Simulation summary

Cu<sub>2</sub>LaSi<sub>3</sub> (space group P6/mmm, no. 191); MACE-MPA-0 (machine-learned potential) (remark: without LO-TO splitting); highest zone-center phonon 273 cm⁻¹
GeCl<sub>2</sub>F<sub>3</sub>I (space group Cmce, no. 64); rVV10 (remark: without LO-TO splitting); highest zone-center phonon 706 cm⁻¹
V<sub>2</sub>NbTiN<sub>4</sub> (space group P4/mmm, no. 123); PET-OMat-S (machine-learned potential) (remark: without LO-TO splitting); highest zone-center phonon 575 cm⁻¹
antiferroelectric potassium cyanide, +4.5% [001]/[100] shear strain; PBEsol (remark: without LO-TO splitting); highest zone-center phonon 2097 cm⁻¹
MgAg2SiTe4 (space group I-4); HISS (remark: without LO-TO splitting); highest zone-center phonon 364 cm⁻¹
Al<sub>2</sub>Ga<sub>3</sub>PAs<sub>4</sub> (space group R3m, no. 160), -2.4% [11-20] uniaxial strain, lateral dimensions fixed; HSE06 (remark: without LO-TO splitting); highest zone-center phonon 398 cm⁻¹
TiAu4 (space group I4/m), +1.6% biaxial strain in the (110) plane; PET-OMAD-S (machine-learned potential) (remark: without LO-TO splitting); highest zone-center phonon 200 cm⁻¹
CoCu<sub>2</sub>Ru<sub>2</sub> (space group Immm, no. 71), lattice fixed to that of Ru<sub>2</sub>Rh<sub>2</sub>Co; PBEsol (remark: without LO-TO splitting); highest zone-center phonon 230 cm⁻¹
Mg<sub>7</sub>Ba<sub>6</sub>F<sub>26</sub> (space group Immm, no. 71); r2SCAN (remark: without LO-TO splitting); highest zone-center phonon 554 cm⁻¹
Mn2Fe3 (space group Fmmm), at 3 GPa; PET-OMat-S (machine-learned potential) (remark: without LO-TO splitting); highest zone-center phonon 308 cm⁻¹
chalcostibite copper antimony disulfide (space group Pnma, no. 62), -1.6% isotropic strain within the (001) plane; PBEsol (remark: without LO-TO splitting); highest zone-center phonon 352 cm⁻¹; vs experimental value: CuSbS2 (orthorhombic chalcostibite, Pnma): highest zone-centre phonon 332 cm⁻¹ (film, Raman spectroscopy)
YLiSe<sub>2</sub> (space group R3m, no. 160); PBEsol (remark: without LO-TO splitting); highest zone-center phonon 271 cm⁻¹
ZrSb12O20 (space group I23); r2SCANh (remark: without LO-TO splitting); highest zone-center phonon 692 cm⁻¹
TaWS3Te (space group P3m1), +3% uniaxial strain along [1-100], other dimensions held; r2SCAN+D3(BJ) (remark: without LO-TO splitting); highest zone-center phonon 395 cm⁻¹
CsAgZnTe2 (space group I-4m2); PBEsol (remark: without LO-TO splitting); highest zone-center phonon 157 cm⁻¹
Al<sub>2</sub>PtRu<sub>2</sub>IrMn<sub>2</sub> (space group P-4m2, no. 115); SevenNet-0 (machine-learned potential) (remark: without LO-TO splitting); highest zone-center phonon 294 cm⁻¹
AlGaN<sub>2</sub> (space group P4/nmm, no. 129), +1.5% [110]/[001] shear strain; PBEsol (remark: without LO-TO splitting); highest zone-center phonon 714 cm⁻¹
Pt<sub>5</sub>LaP (space group P4/mmm, no. 123); PET-OMat-S (machine-learned potential) (remark: without LO-TO splitting); highest zone-center phonon 288 cm⁻¹
Zn<sub>2</sub>Hg<sub>4</sub>S<sub>3</sub>Se<sub>3</sub> (space group P3m1, no. 156); PBEsol (remark: without LO-TO splitting); highest zone-center phonon 313 cm⁻¹
Zn<sub>2</sub>CaSi (space group R-3m, no. 166); PBEsol (remark: without LO-TO splitting); highest zone-center phonon 296 cm⁻¹
Mg7ZnO8 (space group R-3m); PBEsol (remark: without LO-TO splitting); highest zone-center phonon 685 cm⁻¹
In<sub>3</sub>AgAs<sub>2</sub>Se<sub>2</sub> (space group P-4m2, no. 115); r2SCAN+rVV10 (remark: without LO-TO splitting); highest zone-center phonon 228 cm⁻¹
TaCsI<sub>6</sub> (space group C2/c, no. 15); r2SCAN+rVV10 (remark: without LO-TO splitting); highest zone-center phonon 178 cm⁻¹
TaNiSi (space group F-43m), +2% biaxial strain in the (001) plane; HSE06 (remark: without LO-TO splitting); highest zone-center phonon 326 cm⁻¹
Ta3Tl (space group P4/mmm), at 1.5 GPa; HISS (remark: without LO-TO splitting); highest zone-center phonon 194 cm⁻¹
Ag<sub>4</sub>Pt<sub>3</sub>Sr<sub>2</sub> (space group Fmmm, no. 69); PBEsol (remark: without LO-TO splitting); highest zone-center phonon 198 cm⁻¹
Mo<sub>5</sub>ZrC<sub>6</sub> (space group P4/mmm, no. 123); PET-MAD-S 1.6 (machine-learned potential) (remark: without LO-TO splitting); highest zone-center phonon 680 cm⁻¹
C40 tantalum digermanide (space group P6<sub>4</sub>22, no. 181); HSE06 (remark: without LO-TO splitting); highest zone-center phonon 257 cm⁻¹
ReUB<sub>3</sub> (space group P6<sub>3</sub>/mmc, no. 194), +2.4% uniaxial deformation along [11-20]; r2SCAN (remark: without LO-TO splitting); highest zone-center phonon 934 cm⁻¹
Pu2C3-type yttrium sesquicarbide; r2SCAN (remark: has imaginary modes; without LO-TO splitting); highest zone-center phonon 1454 cm⁻¹
RbAgHfF6 (space group P312); PET-MAD-S 1.6 (machine-learned potential) (remark: without LO-TO splitting); highest zone-center phonon 573 cm⁻¹
pyrite-type platinum diarsenide; r2SCAN (remark: without LO-TO splitting); highest zone-center phonon 288 cm⁻¹